{"formula": "zirconium(I) chloride", "case": "2D sheet, both in-plane lattice constants changed by +1.6%", "xc": "PET-OMAD-S (machine-learned potential)", "lowest zone-center optical phonon frequency (negative if imaginary) [cm-1]": 86.51}
{"formula": "vanadium(IV) sulfide", "case": "vanadium-site hafnium in a sheet, on 1 of 12 sublattice sites", "xc": "r²SCAN", "remark": "doubtful", "work function φ [eV]": 5.6}
{"formula": "InGaAlP3", "sg": "Cm, No. 8", "xc": "HSE06@PBE", "calculated band-gap energy [eV]": 2.2}
{"formula": "LaTaO4", "sg": "Cmc21", "xc": "r²SCAN+rVV10", "cell volume per atom [Å³/atom]": 14, "experiment": "volume = 13.72 Å³/atom (diffraction)"}
{"formula": "ScBeGa", "sg": "P6_3/mmc, No. 194", "xc": "r²SCAN", "cell volume per atom [Å³/atom]": 15}
{"formula": "LiLuO2", "sg": "I4_1/amd, No. 141", "xc": "GGA-PBEsol", "cell volume per atom [Å³/atom]": 12}
{"formula": "tantalum oxydichloride", "sg": "C2/m, No. 12", "xc": "vdW-DF3-opt2", "density [g/cm3]": 5.59, "E_hull (compound itself excluded from the hull) [meV per atom]": -9}
{"formula": "thallium(I) tungstate", "sg": "C2/m, No. 12", "xc": "GGA-PBE", "density [g/cm3]": 7.15, "E_hull (compound itself excluded from the hull) [meV per atom]": 5, "E_coh [eV per atom]": 5.21, "experiment": "Tl2WO4 (hexagonal): density = 7.854 g/cm³"}
{"formula": "TaRu2B2", "sg": "P31", "xc": "r²SCAN", "net magnetization [Bohr magnetons per atom]": 0.0}
{"formula": "A15 Nb3Ir", "case": "lattice fixed to that of Nb3Au", "xc": "r²SCAN", "electron-phonon resistivity at 300 K [uOhm cm]": 29}
{"formula": "Zr4RuPt3Si4", "sg": "Pm, No. 6", "case": "uniaxial strain ∥ [010]: +1%", "xc": "SevenNet-0 (machine-learned potential)", "cell volume per atom [Å³/atom]": 17}
{"formula": "K30CdO16", "sg": "Fmmm, No. 69", "xc": "r²SCAN", "density [g/cm3]": 2.50, "E_coh [eV per atom]": 2.69}
{"formula": "Ba2HgWO6", "sg": "I4/m, No. 87", "xc": "HSEsol", "net magnetization [Bohr magnetons per atom]": 0.0}
{"formula": "B1 zirconium mononitride", "xc": "GGA-PBEsol", "B_0 [GPa]": 270, "experiment": "bulk modulus = 248 GPa"}
{"formula": "Sr2HgO2Cl2", "sg": "C2/m, No. 12", "xc": "r²SCAN", "calculated band-gap energy [eV]": 3.9}
{"formula": "UTiV2O10", "sg": "Fddd, No. 70", "xc": "r²SCAN", "cell volume per atom [Å³/atom]": 12}
{"formula": "ZrNbMoC2", "sg": "R3m, No. 160", "xc": "r²SCAN", "formation enthalpy [eV per atom]": -0.6}
{"formula": "zincblende beryllium selenide", "case": "at 6 GPa", "xc": "GGA-PBEsol", "calculated min. direct gap [eV]": 4.745, "experiment": "BeSe (zincblende, F-43m) at ambient pressure: smallest direct gap = 5.5 eV (direct gap at zone centre)"}
{"formula": "La2SnTe3", "sg": "P-4m2", "xc": "r²SCAN+rVV10", "cell volume per atom [Å³/atom]": 32}
{"formula": "ScTaC2", "sg": "R-3m, No. 166", "xc": "r²SCAN", "density [g/cm3]": 8.87, "E_hull (compound itself excluded from the hull) [meV per atom]": -38, "E_coh [eV per atom]": 7.63, "density of states at the Fermi level [per eV per atom]": 0.12}
{"formula": "magnesite (magnesium carbonate)", "sg": "R-3c, No. 167", "case": "(0001) biaxial strain, ε = -1%", "xc": "TPSS", "electron effective mass m* [m_0]": 1.19}
{"formula": "Li3Sb", "sg": "Fm-3m", "case": "-1.6% uniaxial strain along [110]", "xc": "GLLB-SC", "hole conductivity effective mass (directional harmonic mean) [m_0]": 0.321}
{"formula": "AgInSn2", "sg": "P-6m2, No. 187", "xc": "r²SCAN", "unit-cell edge length a [angstrom]": 4.517, "cell length c [angstrom]": 11.79, "density [g/cm3]": 7.337, "mean nearest-neighbour distance [angstrom]": 2.886}
{"formula": "L12 TiPt3", "xc": "derived from r²SCAN and from the RPA on formation and cohesion (on PBE's orbitals)", "formation energy correction (RPA) [eV per atom]": 0.02}